formula & symmetry & system & experiment & theory & atomic volume [Å³/atom] \\
\hline
AlNbHf & Imma, orthorhombic & - & - & DFT-r2SCAN & 18.8 \\
Al$_{2}$Zr & P6/mmm, hexagonal & - & - & PET-MAD-S 1.6 (machine-learned potential) & 18.0 \\
Cd$_{3}$BeAu$_{4}$ & I4/mmm, tetragonal & - & - & r2SCAN+rVV10 & 18.4 \\
InSb & Cmcm, orthorhombic & +1% (100) biaxial strain & unstrained InSb (F-43m): volume 33.98 Å³/atom (diffraction) & DFT (LDA) & 27.6 \\